DFT results

tetragonal CsMnCrF<sub>6</sub> [P4<sub>1</sub>22] by r²SCAN+U => magnetic moment per atom 0.0 μ_B/atom
tetragonal CaBiS<sub>2</sub>F [P4/nmm], ultrathin sheet, 1-layer by r²SCAN+D3(BJ)-ATM => cleaving energy 0.5 J/m^2
cubic BiH<sub>3</sub> [Pm-3m] by LDA => density of electronic states g(E) within roughly 0.4 eV on either side of the Fermi level 0.111 states/eV per atom
alpha-quartz SiO2 [P3221], -1% biaxial strain in the (0001) plane by PET-MAD-S 1.6 (machine-learned potential) => E<sub>strained</sub> − E<sub>unstrained</sub> 0.721 meV atom⁻¹, mean biaxial stress (tension positive) -0.922 GPa
L10 TiAl by LDA => lowest zone-centre optic mode frequency (negative when imaginary) 275.0 cm⁻¹
orthorhombic In<sub>2</sub>AlP<sub>3</sub> [Imm2] by PBE0@PBE => calculated direct gap E<sub>g</sub>,dir 2.702 eV
β-NiUO<sub>4</sub> by r²SCAN+U => atomic volume 12 Å³ per atom
tetragonal TaNbB<sub>2</sub> [P4/mmm] by PET-OMAD-S (machine-learned potential) => Hill-averaged shear modulus G<sub>H</sub> 164.0 GPa, Hill Young's modulus E<sub>H</sub> 398.8 GPa, single-crystal elastic constant C11 445.2 GPa, single-crystal elastic constant C12 170.2 GPa, single-crystal elastic constant C13 87.81 GPa, single-crystal elastic constant C33 525.1 GPa
tetragonal LaYS<sub>2</sub> [P4/mmm] by SCAN => calculated E<sub>g</sub> 0.0 eV
PdTa2Se6 [C2/m] by r²SCAN+rVV10 => density ρ 7.79 g/cm3, E<sub>hull</sub> (compound itself excluded from the hull) -14 meV atom⁻¹, E<sub>coh</sub> 4.93 eV per atom, electronic DOS g(E<sub>F</sub>) 0.14 per eV per atom
HfZrPdN [Cmcm] by r2SCAN => density ρ 10.65 g/cm3, E<sub>hull</sub> (compound itself excluded from the hull) 61 meV atom⁻¹, E<sub>coh</sub> 6.52 eV per atom, electronic DOS g(E<sub>F</sub>) 0.67 per eV per atom
monoclinic YCuTe<sub>2</sub> [P2<sub>1</sub>/m] by r²SCAN+rVV10 => atomic volume 27 Å³ per atom
tetragonal SiS<sub>2</sub> by HSE06 => calculated E<sub>g</sub> 3.9 eV
4H-SiC, doped with 10^18.7 cm⁻³ Al, grown at 1600 °C with anion share 0.7 by VASP (PBEsol) => log₁₀ of the free-hole density n<sub>h</sub> in cm⁻³ 17.99, log10(compensating charge concentration [cm^-3]) 13.03, supersaturation of the dopant -0.888 eV
chalcopyrite-type LiPN<sub>2</sub> by HSE06 => atomic volume 9 Å³ per atom; vs experiment: volume 9.31 Å³/atom (diffraction)
MgZnSe2 [P3m1] by PBE => reciprocal of the direction-averaged inverse hole effective mass 0.345 m0
LaB3O6 [C2/c] by r2SCAN => G 56 GPa, E-modulus 148 GPa
antifluorite Mg<sub>2</sub>Sn [Fm-3m] by SCAN (remark: without LO-TO splitting) => highest optical phonon frequency at Γ 221 cm⁻¹; vs experiment: highest zone-centre phonon 221 cm⁻¹ (antifluorite, ceramic, 300 K, Raman spectroscopy)
rhombohedral Sb [R-3m], biaxially strained by -1% in the (0001) plane by PBEsol => direction-averaged Drude plasma frequency 2.380 eV, unscreened plasma energy in the basal plane 2.530 eV, bare c-axis plasma frequency ω<sub>p</sub>,c 2.044 eV, directionally averaged resistivity–mean free path product 65.43 10⁻¹⁶ Ω m², bulk resistivity × MFP, basal plane 60.57 10⁻¹⁶ Ω m², ρ<sub>0λ</sub> along c 77.93 10⁻¹⁶ Ω m²
TiTaAl2 [P4/mmm] by PET-OMAD-S (machine-learned potential) => single-crystal elastic constant C44 117.8 GPa, ν<sub>H</sub> 0.278, polycrystalline longitudinal sound velocity 5.495 km/s, speed of sound (shear waves, polycrystal) 3.045 km/s, θ<sub>D</sub> from elastic constants 400.2 K
rhombohedral B<sub>6</sub>P [R-3m], +2.4% (0001) biaxial strain, out-of-plane dimension fixed by r2SCAN => electron effective mass m* 0.36 m0
RbMg4BiAs2 [P4/mmm] by r2SCAN => density ρ 3.92 g/cm3, E<sub>hull</sub> (compound itself excluded from the hull) 75 meV atom⁻¹, E<sub>coh</sub> 2.61 eV per atom
tetragonal ZnP<sub>2</sub> [P4<sub>1</sub>2<sub>1</sub>2], (001) face, 9.2 Å thick film by GLLB-SC => calculated direct gap E<sub>g</sub>,dir 2.805 eV; vs experiment: bulk ZnP2 (P41212): smallest direct gap 2.46 eV (optical spectra)
monoclinic P<sub>2</sub>BrCl<sub>7</sub> [P2<sub>1</sub>] by r2SCAN => ΔE<sub>f</sub> -0.7 eV per atom
rhombohedral NaNCO [R3m], biaxially strained by +2% in the (11-20) plane by PBEsol => polycrystalline longitudinal sound velocity 4.223 km/s, speed of sound (shear waves, polycrystal) 2.066 km/s, θ<sub>D</sub> from elastic constants 282.6 K
trigonal Ga<sub>2</sub>PSb [P3m1] by revPBE => density of electronic states g(E) within roughly 0.2 eV on either side of the Fermi level 0.038 states/eV per atom
tetragonal YAg<sub>2</sub> [I4/mmm], at the lattice parameters of ScAg<sub>2</sub> by rSCAN => density of electronic states g(E) within roughly 0.2 eV on either side of the Fermi level 0.344 states/eV per atom, Fermi-surface average of v<sub>F</sub> 6.472 10⁵ m/s
cubic PuZn<sub>2</sub> [Fd-3m] by r2SCAN => ΔE<sub>f</sub> -0.3 eV per atom
rhombohedral Ag<sub>2</sub>GeBr<sub>6</sub> [R-3] by r²SCAN+rVV10 => density ρ 5.34 g/cm3, E<sub>hull</sub> (compound itself excluded from the hull) 88 meV atom⁻¹, E<sub>coh</sub> 2.60 eV per atom
tetragonal Ba(OH)Br·2H<sub>2</sub>O [P4/nmm] by r2SCAN => high-frequency dielectric constant ε<sub>∞</sub> (r2SCAN) 2.82
monoclinic Mn<sub>3</sub>B<sub>10</sub> [C2/m], u: 7.1, double counting: fixed, kelvin: 600 by PBEsol+DMFT at 600 K with U = 7.1 eV and a fixed double counting => magnetic-ion contribution to the states at the poorer edge of the DMFT gap (0 if there is no gap or a wide band sets it) 0.0 %
tetragonal Ba<sub>2</sub>PbBrF<sub>5</sub> [P4mm] by r²SCAN+rVV10 => ΔE<sub>f</sub> -3.4 eV per atom